Task: estimate the r2SCAN+rVV10 result for ordered TaTe$_{0.5}$Se$_{1.5}$ (space group P$\bar{6}$m2, #187).
Answer: distance to the convex hull 25 meV atom⁻¹, E$_{coh}$ 5.33 eV per atom, DOS at the Fermi level 0.46 per eV per atom, bare Sommerfeld coefficient 3.30 mJ/(mol K²), calculated density 8.52 g/cm³ and formation energy per atom including spin-orbit coupling -0.785 eV per atom

Q: What does r2SCAN+U, harmonic, at constant volume give for scheelite-type strontium molybdate (SrMoO4) (space group I4$_{1}$/a, #88) (element: Sr)?
A: The vibrational heat capacity C$_{v}$ at 298 K from r2SCAN+U harmonic phonons is 114.0 J/(mol K).
Measurements on SrMoO4 (I41/a) find a heat capacity of 116.7 J/(mol K) (298.15 K, low-temperature calorimetry).

Q: What does PBEsol give for CoAl$_{4}$ (space group I4/m, #87)?
A: The lowest q = 0 optical phonon frequency ν$_{opt}$ (minus sign if imaginary) is 148.2 cm-1, the average linear CTE at 300 K is 16.03 ppm/K, the mode-averaged Grüneisen parameter at T = 300 K is 2.178, the heat capacity at constant pressure (300 K) is 116.05 J/(mol K) and the standard entropy at 298.15 K is 129.75 J/(mol K).

Task: estimate the r2SCAN+rVV10 result for ordered YSb$_{0.8}$P$_{0.2}$ (space group I4/mmm, #139).
Answer: distance to the convex hull 45 meV atom⁻¹, E$_{coh}$ 5.10 eV per atom, DOS at the Fermi level 0.11 per eV per atom, bare Sommerfeld coefficient 0.50 mJ/(mol K²), calculated density 5.66 g/cm³ and formation energy per atom including spin-orbit coupling -1.458 eV per atom

Task: estimate the r2SCAN+rVV10 result for SrNiSb (space group C2/m, #12).
Answer: distance to the convex hull 81 meV atom⁻¹, E$_{coh}$ 3.92 eV per atom, DOS at the Fermi level 0.66 per eV per atom, bare Sommerfeld coefficient 4.65 mJ/(mol K²), calculated density 5.92 g/cm³ and formation energy per atom including spin-orbit coupling -0.707 eV per atom

Q: What does r2SCAN give for Mg$_{3}$PdGa (space group Pm, #6)?
A: The distance to the convex hull is 84 meV atom⁻¹, the E$_{coh}$ is 2.75 eV per atom, the DOS at the Fermi level is 0.28 per eV per atom, the bare Sommerfeld coefficient is 3.30 mJ/(mol K²) and the calculated density is 4.48 g/cm³.

Task: estimate the r2SCAN result for Y3CuZn2 (space group P4/mmm).
Answer: distance to the convex hull 9 meV atom⁻¹, E$_{coh}$ 3.53 eV per atom, DOS at the Fermi level 0.76 per eV per atom, bare Sommerfeld coefficient 10.74 mJ/(mol K²) and calculated density 5.80 g/cm³

Q: What does PBEsol+DMFT give for Mg$_{3}$La$_{2}$Co$_{2}$ (space group C2/m, #12)?
A: The γ$_{el}$ is 27.349 mJ/(mol K²).

Task: estimate the r2SCAN result for La$_{3}$RuPt$_{2}$Sn$_{3}$ (space group P$\bar{6}$2m, #189).
Answer: distance to the convex hull 0.0 meV atom⁻¹, E$_{coh}$ 5.37 eV per atom, DOS at the Fermi level 0.59 per eV per atom, bare Sommerfeld coefficient 12.51 mJ/(mol K²), calculated density 9.88 g/cm³ and formation energy per atom including spin-orbit coupling -0.997 eV per atom

Q: What does r2SCAN give for Mg2ZnO3 (space group P-3m1)?
A: The S$_{vib}$ at 50 K is 2.4 J/(mol K), the S$_{vib}$ at 100 K is 15.6 J/(mol K), the S$_{vib}$ at 200 K is 58.8 J/(mol K), the S$_{vib}$ at 298 K is 99.6 J/(mol K), the S$_{vib}$ at 600 K is 190.8 J/(mol K) and the S$_{vib}$ at 1000 K is 264.0 J/(mol K).

Q: What does PBEsol+DMFT give for Co$_{2}$NiCu (space group I$\bar{4}$m2, #119)?
A: The γ$_{el}$ is 104.68 mJ/(mol K²).

Task: estimate the r2SCAN result for LaIrAs (space group I4$_{1}$md, #109).
Answer: distance to the convex hull 56 meV atom⁻¹, E$_{coh}$ 5.81 eV per atom, DOS at the Fermi level 0.52 per eV per atom, bare Sommerfeld coefficient 3.66 mJ/(mol K²), calculated density 10.14 g/cm³ and formation energy per atom including spin-orbit coupling -1.159 eV per atom

Q: What does PBEsol+DMFT give for the CoCu$_{6}$(0001) surface (space group R$\bar{3}$m, #166) (film thickness 14.4 Å)?
A: The γ$_{el}$ is 39.599 mJ/(mol K²).

Task: estimate the r2SCAN result for ordered Sn$_{0.2}$Si$_{0.8}$ (space group Imma, #74).
Answer: lowest q = 0 optical phonon frequency ν$_{opt}$ (minus sign if imaginary) 45.97 cm-1, average linear CTE at 300 K 2.117 ppm/K, mode-averaged Grüneisen parameter at T = 300 K 0.338, heat capacity at constant pressure (300 K) 20.97 J/(mol K) and standard entropy at 298.15 K 24.64 J/(mol K)

Q: What does r2SCAN give for Ba$_{2}$AgAl (space group P2$_{1}$/m, #11)?
A: The distance to the convex hull is 44 meV atom⁻¹, the E$_{coh}$ is 2.85 eV per atom, the DOS at the Fermi level is 0.48 per eV per atom, the bare Sommerfeld coefficient is 4.52 mJ/(mol K²) and the calculated density is 4.59 g/cm³.

Q: What does PBEsol+DMFT give for CuAg$_{3}$V$_{4}$O$_{12}$ (space group Immm, #71) (-1.5% (001) biaxial strain)?
A: The γ$_{el}$ is 46.24 mJ/(mol K²).

Task: estimate the r2SCAN+rVV10 result for non-crystalline As$_{24}$Sb$_{7}$Se$_{69}$ (at.%) (remark: a learned potential made the glass).
Answer: vibrational entropy at 300 K 5.21 k_B per atom and E$_{ZPE}$ 24.7 meV atom⁻¹

Task: estimate the r2SCAN result for HfZr$_{2}$N$_{3}$ (space group P$\bar{3}$m1, #164).
Answer: distance to the convex hull 40 meV atom⁻¹, E$_{coh}$ 7.28 eV per atom, DOS at the Fermi level 0.32 per eV per atom, bare Sommerfeld coefficient 4.50 mJ/(mol K²), calculated density 9.36 g/cm³ and formation energy per atom including spin-orbit coupling -1.923 eV per atom

Task: estimate the r2SCAN+rVV10 result for Sn$_{4}$Bi (space group R$\bar{3}$m, #166).
Answer: distance to the convex hull 208 meV atom⁻¹, E$_{coh}$ 3.07 eV per atom, DOS at the Fermi level 0.54 per eV per atom, bare Sommerfeld coefficient 6.40 mJ/(mol K²), calculated density 8.17 g/cm³ and formation energy per atom including spin-orbit coupling 0.213 eV per atom

Task: estimate the r2SCAN result for SrRh$_{2}$Al$_{3}$ (space group Cmcm, #63).
Answer: distance to the convex hull 41 meV atom⁻¹, E$_{coh}$ 4.73 eV per atom, DOS at the Fermi level 0.36 per eV per atom, bare Sommerfeld coefficient 5.04 mJ/(mol K²) and calculated density 5.48 g/cm³

Q: What does r2SCAN give for Ta5NiRu6 (space group Immm)?
A: The distance to the convex hull is 45 meV atom⁻¹, the E$_{coh}$ is 7.21 eV per atom, the DOS at the Fermi level is 0.52 per eV per atom, the bare Sommerfeld coefficient is 14.6 mJ/(mol K²), the calculated density is 14.28 g/cm³ and the formation energy per atom including spin-orbit coupling is -0.371 eV per atom.

Q: What does r2SCAN give for BaP$_{3}$ (space group C2/m, #12)?
A: The heat capacity C$_{v}$ at 50 K is 26.8 J/(mol K), the heat capacity C$_{v}$ at 100 K is 52.0 J/(mol K), the heat capacity C$_{v}$ at 200 K is 78.8 J/(mol K), the heat capacity C$_{v}$ at 298 K is 88.8 J/(mol K), the heat capacity C$_{v}$ at 600 K is 96.8 J/(mol K) and the heat capacity C$_{v}$ at 1000 K is 98.8 J/(mol K).

Q: What does PBEsol+DMFT give for the TiCo$_{3}$(0001) surface (space group P6$_{3}$/mmc, #194) (film thickness 10.3 Å)?
A: The γ$_{el}$ is 30.436 mJ/(mol K²).

Q: What does r2SCAN give for orthorhombic SrCuO$_{2}$?
A: The heat capacity C$_{v}$ at 50 K is 15.2 J/(mol K), the heat capacity C$_{v}$ at 100 K is 41.2 J/(mol K), the heat capacity C$_{v}$ at 200 K is 71.2 J/(mol K), the heat capacity C$_{v}$ at 298 K is 84.0 J/(mol K), the heat capacity C$_{v}$ at 600 K is 95.2 J/(mol K) and the heat capacity C$_{v}$ at 1000 K is 98.0 J/(mol K).